Crystal, Space group, Case, Functional, Remark, Result, experiment
FeNi4Zn, C2/m, -, r2SCAN, -, energy above hull 96 meV/atom; cohesive energy 4.20 eV/atom; states at Fermi level 0.89 per eV per atom; unenhanced Sommerfeld coefficient 12.60 mJ/(mol K²); density 8.88 g/cm³, -
Gd3Mg3CuAl2, P-62m, -, r2SCAN, -, energy above hull 22 meV/atom; cohesive energy 3.42 eV/atom; states at Fermi level 0.42 per eV per atom; unenhanced Sommerfeld coefficient 8.91 mJ/(mol K²); density 5.23 g/cm³, -
Ti3O3N2, Cmc2_1, -, r2SCAN, -, isochoric heat capacity (50 K) 12.0 J/(mol K); isochoric heat capacity (100 K) 47.2 J/(mol K); isochoric heat capacity (200 K) 108.8 J/(mol K); isochoric heat capacity (298 K) 144.0 J/(mol K); isochoric heat capacity (600 K) 181.6 J/(mol K); isochoric heat capacity (1000 K) 192.8 J/(mol K), -
LaYSbAs, R3m, -, r2SCAN+rVV10, -, energy above hull 55 meV/atom; cohesive energy 5.23 eV/atom; states at Fermi level 0.10 per eV per atom; unenhanced Sommerfeld coefficient 0.92 mJ/(mol K²); density 5.99 g/cm³; formation energy with spin-orbit coupling -1.623 eV/atom, -
CuAl2-type iron distannide (FeSn2), -, -1.6% biaxial strain in the (001) plane, PBEsol+DMFT, -, electronic heat capacity coefficient γ 39.30 mJ/(mol K²), -
La2Al7, P-3m1, -, "r2SCAN, harmonic", -, ratio of the lowest phonon gap's upper edge to its lower (1 if there is no gap) by r2SCAN 1.02; zero-point energy by r2SCAN 36.4 meV per atom; vibrational entropy at 298 K by r2SCAN 268.2 J/(mol K), -
Ti3N2, Immm, -, "a learned potential, harmonic, on a structure that the potential relaxed and DFT didn't", -, ratio of the lowest phonon gap's upper edge to its lower (1 if there is no gap) by a learned potential 1.44; zero-point energy by a learned potential 73.6 meV per atom; vibrational entropy at 298 K by a learned potential 77.0 J/(mol K), -
CrCo5P, P4/mmm, -, r2SCAN, -, energy above hull 226 meV/atom; cohesive energy 4.37 eV/atom; states at Fermi level 0.74 per eV per atom; unenhanced Sommerfeld coefficient 12.18 mJ/(mol K²); density 8.14 g/cm³, -
V2SnO6, P-31m, -, PBEsol+DMFT, -, electronic heat capacity coefficient γ 55.224 mJ/(mol K²), -
columbium (Nb), Fd-3m, -, r2SCAN, -, lowest optical phonon at the zone centre (negative if imaginary) 125.3 cm⁻¹; mean linear thermal expansion coefficient at 300 K 6.134 10⁻⁶/K; mean Grüneisen parameter at 300 K 1.524; heat capacity at constant pressure at 300 K 24.41 J/(mol K); entropy at 298.15 K 34.00 J/(mol K), "Nb (A2, Im-3m): heat capacity 5.95 cal/(mol K) (298 K); Nb (Im-3m): linear thermal expansion coefficient 7.1 10⁻⁶/K (295 K), standard entropy 36.4 J/(mol K) (298.15 K, evaluated compilation); Nb (bcc, Im-3m): Grüneisen parameter 1.59"
glassy 44.2Ta2O5-45HfO2-10.9Al2O3 (mol%), -, -, r2SCAN+rVV10, a learned potential made the glass, vibrational entropy at 300 K 2.37 k_B per atom; zero-point energy 73.0 meV/atom, -
CrNiPd2, P4/mmm, -, r2SCAN, -, energy above hull 57 meV/atom; cohesive energy 4.15 eV/atom; states at Fermi level 0.99 per eV per atom; unenhanced Sommerfeld coefficient 9.28 mJ/(mol K²); density 9.82 g/cm³, -
NbCoNiAl, F-43m, -, PBEsol+DMFT, -, electronic heat capacity coefficient γ 18.496 mJ/(mol K²), -
W5Mo6Al, Immm, -, r2SCAN, -, energy above hull 68 meV/atom; cohesive energy 6.46 eV/atom; states at Fermi level 0.65 per eV per atom; unenhanced Sommerfeld coefficient 18.4 mJ/(mol K²); density 13.46 g/cm³; formation energy with spin-orbit coupling -0.014 eV/atom, -
Pd9BiSb2, P4/mmm, -, r2SCAN, -, energy above hull 61 meV/atom; cohesive energy 3.99 eV/atom; states at Fermi level 0.90 per eV per atom; unenhanced Sommerfeld coefficient 25.6 mJ/(mol K²); density 11.74 g/cm³; formation energy with spin-orbit coupling -0.283 eV/atom, -
ZrTiC2, R-3m, -, r2SCAN+DMFT at 600 K with a fixed double counting, -, "magnetic ions' share of the states at the poorer edge of the gap by DMFT, taken as 0 if there is no gap or a wide band sets it 0.00 %; electronic heat capacity coefficient by DMFT 1.28 mJ/(mol K²)", -
Co3NP, Cmcm, -, PBEsol+DMFT, -, electronic heat capacity coefficient γ 5.025 mJ/(mol K²), -
Sr2Mg3O5, Cmcm, -, "PET-MAD, harmonic, at constant volume, on a structure that the potential relaxed and DFT didn't", -, harmonic heat capacity at 298 K by a learned potential 196 J/(mol K), -
HfP2S8, P-4n2, -, r2SCAN+rVV10, -, isochoric heat capacity (50 K) 56 J/(mol K); isochoric heat capacity (100 K) 125 J/(mol K); isochoric heat capacity (200 K) 199 J/(mol K); isochoric heat capacity (298 K) 232 J/(mol K); isochoric heat capacity (600 K) 262 J/(mol K); isochoric heat capacity (1000 K) 270 J/(mol K), -
Ti3Cu2, I4/mmm, -, r2SCAN, -, energy above hull 56 meV/atom; cohesive energy 4.44 eV/atom; states at Fermi level 1.11 per eV per atom; unenhanced Sommerfeld coefficient 13.15 mJ/(mol K²); density 6.10 g/cm³, "Cu0.4Ti0.6 (alloy, amorphous): Sommerfeld coefficient 4.79 mJ/(mol K²) (melt-spun ribbon, pulse calorimetry)"
Sr3HgHf2Zr2O12, P1, element: Hg, "r2SCAN, harmonic, at constant volume", -, harmonic heat capacity at 298 K by r2SCAN 410 J/(mol K), -
LiNb3, Cmme, -, "a learned potential, harmonic, at constant volume, without any electrons' part, on a structure that the potential relaxed and DFT didn't", -, harmonic heat capacity at 298 K by a learned potential 93.6 J/(mol K), -
Cs2MoBr5I, I4mm, "-2.25% biaxial strain in the (001) plane, other dimensions held", PBEsol+DMFT, -, electronic heat capacity coefficient γ 102.42 mJ/(mol K²), -
Li2AgAl2, R-3m, -, r2SCAN, -, energy above hull 0.0 meV/atom; cohesive energy 2.87 eV/atom; states at Fermi level 0.17 per eV per atom; unenhanced Sommerfeld coefficient 2.00 mJ/(mol K²); density 3.84 g/cm³, -
GdPd2Ge, Pnma, -, r2SCAN, -, energy above hull 0.0 meV/atom; cohesive energy 4.92 eV/atom; states at Fermi level 0.38 per eV per atom; unenhanced Sommerfeld coefficient 3.64 mJ/(mol K²); density 9.93 g/cm³, -
Sr2RhNiSi2, P-4m2, -, PBEsol+DMFT, -, electronic heat capacity coefficient γ 11.628 mJ/(mol K²), -
Ni12ZnIn3, P4/mmm, -, r2SCAN, -, energy above hull 62 meV/atom; cohesive energy 4.08 eV/atom; states at Fermi level 0.63 per eV per atom; unenhanced Sommerfeld coefficient 23.8 mJ/(mol K²); density 9.44 g/cm³, -
Sc4CoNi2, R-3m, -, r2SCAN, -, energy above hull 55 meV/atom; cohesive energy 4.62 eV/atom; states at Fermi level 0.50 per eV per atom; unenhanced Sommerfeld coefficient 8.19 mJ/(mol K²); density 4.86 g/cm³, -
ZrCoNi2Al4, P4/mmm, -, PBEsol+DMFT, -, electronic heat capacity coefficient γ 13.688 mJ/(mol K²), -
Ti2WAl, Fm-3m, -, PBEsol+DMFT, -, electronic heat capacity coefficient γ 8.316 mJ/(mol K²), -
double perovskite Cs2KAgF6, -, -, r2SCAN, -, isochoric heat capacity (50 K) 96 J/(mol K); isochoric heat capacity (100 K) 159 J/(mol K); isochoric heat capacity (200 K) 210 J/(mol K); isochoric heat capacity (298 K) 228 J/(mol K); isochoric heat capacity (600 K) 244 J/(mol K); isochoric heat capacity (1000 K) 247 J/(mol K), -
CsMg4As3, P4/mmm, -, PET-OMAD-S (machine-learned potential), -, lowest optical phonon at the zone centre (negative if imaginary) 41.83 cm⁻¹; mean linear thermal expansion coefficient at 300 K 19.58 10⁻⁶/K; thermal expansion coefficient across the c axis at 300 K 8.661 10⁻⁶/K; thermal expansion coefficient along the c axis at 300 K 41.41 10⁻⁶/K; mean Grüneisen parameter at 300 K 1.021; heat capacity at constant pressure at 300 K 190.16 J/(mol K), -